DFT results

At the r²SCAN+rVV10 level, KAlTe₂ [I4/mcm, tetragonal] shows a vibrational entropy (50 K) of 27.6 J/(mol K), a vibrational entropy (100 K) of 68.0 J/(mol K), a vibrational entropy (200 K) of 124.4 J/(mol K), a vibrational entropy (298 K) of 161.2 J/(mol K), a vibrational entropy (600 K) of 228.8 J/(mol K) and a vibrational entropy (1000 K) of 279.6 J/(mol K).

At the PBEsol+DMFT level, a Pt₂NiZn(100) slab [I4/mmm, tetragonal] (7.8 Å slab) shows an electronic heat capacity coefficient γ of 26.636 mJ/(mol K²).

At the DFT (r2SCAN) level, Sc₆As₅Te [C2/m, monoclinic] shows an energy above hull of 14 meV/atom, a cohesive energy of 4.97 eV/atom, a states at Fermi level of 0.20 per eV per atom, an unenhanced Sommerfeld coefficient of 5.6 mJ/(mol K²), a density of 5.02 g/cm³ and a formation energy with spin-orbit coupling of -1.570 eV/atom.

According to DFT (r2SCAN), V₄Al₂₃ [P6₃/mmc, hexagonal] has an isochoric heat capacity (50 K) of 65 J/(mol K), an isochoric heat capacity (100 K) of 273 J/(mol K), an isochoric heat capacity (200 K) of 513 J/(mol K), an isochoric heat capacity (298 K) of 591 J/(mol K), an isochoric heat capacity (600 K) of 651 J/(mol K) and an isochoric heat capacity (1000 K) of 664 J/(mol K).

According to DFT (r2SCAN), Cs₂TaTe₃O₁₂ [R3̄m, rhombohedral] has an energy above hull of 19 meV/atom, a cohesive energy of 4.50 eV/atom, a states at Fermi level of 0.15 per eV per atom, an unenhanced Sommerfeld coefficient of 6.5 mJ/(mol K²), a density of 6.09 g/cm³ and a formation energy with spin-orbit coupling of -1.698 eV/atom.

At the PBEsol+DMFT level, WMn2Si [Fm-3m] shows an electronic heat capacity coefficient γ of 3.012 mJ/(mol K²).

According to r²SCAN+rVV10, BiSiTe₃ [R3̄, rhombohedral] has a vibrational entropy (50 K) of 45.5 J/(mol K), a vibrational entropy (100 K) of 100.5 J/(mol K), a vibrational entropy (200 K) of 172.0 J/(mol K), a vibrational entropy (298 K) of 218.0 J/(mol K), a vibrational entropy (600 K) of 302.5 J/(mol K) and a vibrational entropy (1000 K) of 365.5 J/(mol K).

At the r²SCAN+rVV10 level, La₄Bi₂SbN₂ [C2/m, monoclinic] shows an energy above hull of 69 meV/atom, a cohesive energy of 5.14 eV/atom, a states at Fermi level of 0.14 per eV per atom, an unenhanced Sommerfeld coefficient of 2.97 mJ/(mol K²), a density of 7.20 g/cm³ and a formation energy with spin-orbit coupling of -1.329 eV/atom.

According to DFT (r2SCAN), CuRhVS₄ [Imma, orthorhombic] has an energy above hull of 11 meV/atom, a cohesive energy of 4.48 eV/atom, a states at Fermi level of 0.42 per eV per atom, an unenhanced Sommerfeld coefficient of 6.93 mJ/(mol K²) and a density of 4.86 g/cm³.

According to DFT (r2SCAN), Mg8Pt2In [C2/m] has an energy above hull of 53 meV/atom, a cohesive energy of 2.93 eV/atom, a states at Fermi level of 0.32 per eV per atom, an unenhanced Sommerfeld coefficient of 8.4 mJ/(mol K²), a density of 4.97 g/cm³ and a formation energy with spin-orbit coupling of -0.420 eV/atom.

According to PBEsol+DMFT, Cr₃Sn [P6₃/mmc, hexagonal] has an electronic heat capacity coefficient γ of 16.492 mJ/(mol K²).

At the a learned potential, quasi-harmonic to first order, at constant pressure, on a structure that the potential relaxed and DFT didn't level, Ba₂ZnTeO₆ [Fm3̄m, cubic] shows a heat capacity at constant pressure at 300 K by a learned potential of 205 J/(mol K).

According to PBEsol+DMFT, D019 WCo3 [P63/mmc] (-1% biaxial strain in the (0001) plane) has an electronic heat capacity coefficient γ of 18.336 mJ/(mol K²).

At the DFT (r2SCAN) level, TiFe₆Ge₆ [P6/mmm, hexagonal] shows an isochoric heat capacity (50 K) of 58 J/(mol K), an isochoric heat capacity (100 K) of 177 J/(mol K), an isochoric heat capacity (200 K) of 272 J/(mol K), an isochoric heat capacity (298 K) of 299 J/(mol K), an isochoric heat capacity (600 K) of 317 J/(mol K) and an isochoric heat capacity (1000 K) of 322 J/(mol K).

According to DFT (r2SCAN), SrSnIrO6 [P-31c] has a vibrational entropy (50 K) of 18.0 J/(mol K), a vibrational entropy (100 K) of 54.9 J/(mol K), a vibrational entropy (200 K) of 126.9 J/(mol K), a vibrational entropy (298 K) of 188.1 J/(mol K), a vibrational entropy (600 K) of 323.1 J/(mol K) and a vibrational entropy (1000 K) of 432.0 J/(mol K).

According to DFT (r2SCAN), AuAl with 1 of 12 Au atoms replaced by Pt and 4 of 12 Al atoms by Zn has a volume change on forming from the elements of 3.06 %, a heat of formation of -0.407 eV/atom and an energy above competing phases of 0.0010 eV/atom.

According to DFT (r2SCAN), ScCuZn3 [P21/m] has an energy above hull of 57 meV/atom, a cohesive energy of 2.72 eV/atom, a states at Fermi level of 0.38 per eV per atom, an unenhanced Sommerfeld coefficient of 4.45 mJ/(mol K²) and a density of 6.64 g/cm³.

According to PET-OMat, harmonic, on a structure that the potential relaxed and DFT didn't, CaMnTiN3 [Cmcm] has a ratio of the lowest phonon gap's upper edge to its lower (1 if there is no gap) by a learned potential of 1, a zero-point energy by a learned potential of 61.8 meV per atom and a vibrational entropy at 298 K by a learned potential of 120.6 J/(mol K).

According to DFT (r2SCAN), Ba3Mg7Zn2 [R-3m] has an energy above hull of 25 meV/atom, a cohesive energy of 1.85 eV/atom, a states at Fermi level of 0.70 per eV per atom, an unenhanced Sommerfeld coefficient of 19.9 mJ/(mol K²) and a density of 3.33 g/cm³.

According to DFT (r2SCAN), LaPdGa₂ [Cmmm, orthorhombic] has an energy above hull of 30 meV/atom, a cohesive energy of 4.25 eV/atom, a states at Fermi level of 0.53 per eV per atom, an unenhanced Sommerfeld coefficient of 5.00 mJ/(mol K²) and a density of 7.48 g/cm³.

At the PBEsol+DMFT level, CaNi₂GaSi [I4mm, tetragonal] shows an electronic heat capacity coefficient γ of 7.900 mJ/(mol K²).

According to DFT (r2SCAN), LaMn₂C₂ [Fddd, orthorhombic] has an energy above hull of 93 meV/atom, a cohesive energy of 5.28 eV/atom, a states at Fermi level of 0.52 per eV per atom, an unenhanced Sommerfeld coefficient of 6.10 mJ/(mol K²) and a density of 6.94 g/cm³.

According to DFT (r2SCAN), BaPt₄CuSn₂ [R3̄m, rhombohedral] has an energy above hull of 95 meV/atom, a cohesive energy of 4.96 eV/atom, a states at Fermi level of 0.40 per eV per atom, an unenhanced Sommerfeld coefficient of 7.52 mJ/(mol K²), a density of 12.26 g/cm³ and a formation energy with spin-orbit coupling of -0.520 eV/atom.

According to r²SCAN+rVV10, GaIrS₃ [P2₁/m, monoclinic] has an isochoric heat capacity (50 K) of 22.5 J/(mol K), an isochoric heat capacity (100 K) of 55.0 J/(mol K), an isochoric heat capacity (200 K) of 95.0 J/(mol K), an isochoric heat capacity (298 K) of 109.5 J/(mol K), an isochoric heat capacity (600 K) of 120.5 J/(mol K) and an isochoric heat capacity (1000 K) of 123.0 J/(mol K).

At the DFT (r2SCAN) level, Ca₂YW₂O₈(AsO₄) [I4₁/a, tetragonal] shows a volume at 300 K of 12.65 Å³/atom, a density at 300 K of 5.86 g/cm³, a static bulk modulus of 110 GPa, a bulk modulus at 0 K of 107 GPa, a bulk modulus at 300 K of 103 GPa and a heat capacity at constant pressure at 300 K of 338 J/(mol K). Experimentally, it has a volume of 12.41 Å³/atom (293 K, diffraction) and a density of 5.95 g/cm³ (paraniite-(Y), single crystal, calculated from X-ray cell).

At the PBEsol+DMFT level, MgTi₂O₄ [Cmcm, orthorhombic] shows an electronic heat capacity coefficient γ of 9.121 mJ/(mol K²).

According to r²SCAN+rVV10, Cs₂LiScI₆ [P3̄m1, trigonal] has an isochoric heat capacity (50 K) of 160 J/(mol K), an isochoric heat capacity (100 K) of 210 J/(mol K), an isochoric heat capacity (200 K) of 237 J/(mol K), an isochoric heat capacity (298 K) of 243 J/(mol K), an isochoric heat capacity (600 K) of 248 J/(mol K) and an isochoric heat capacity (1000 K) of 249 J/(mol K).

According to DFT (r2SCAN), MgSc₂S₃ [Pnma, orthorhombic] has an energy above hull of 67 meV/atom, a cohesive energy of 5.01 eV/atom, a states at Fermi level of 0.36 per eV per atom, an unenhanced Sommerfeld coefficient of 5.10 mJ/(mol K²) and a density of 3.29 g/cm³.

At the PBEsol+DMFT level, CuVO₃ [Im3̄, cubic] shows an electronic heat capacity coefficient γ of 26.895 mJ/(mol K²).

According to DFT (r2SCAN), Zr₄NiGe [I422, tetragonal] has an energy above hull of 46 meV/atom, a cohesive energy of 5.72 eV/atom, a states at Fermi level of 1.03 per eV per atom, an unenhanced Sommerfeld coefficient of 14.58 mJ/(mol K²) and a density of 7.13 g/cm³.

According to PBEsol+DMFT, B2 RhAl [Pm3̄m, cubic] has an electronic heat capacity coefficient γ of 1.180 mJ/(mol K²).

At the PET-OMAD-S (machine-learned potential) level, NaSbN2 [R-3m] shows a lowest optical phonon at the zone centre (negative if imaginary) of 135.7 cm⁻¹, a mean linear thermal expansion coefficient at 300 K of 10.63 10⁻⁶/K, a thermal expansion coefficient across the c axis at 300 K of 8.980 10⁻⁶/K, a thermal expansion coefficient along the c axis at 300 K of 13.94 10⁻⁶/K, a mean Grüneisen parameter at 300 K of 1.211 and a heat capacity at constant pressure at 300 K of 79.20 J/(mol K).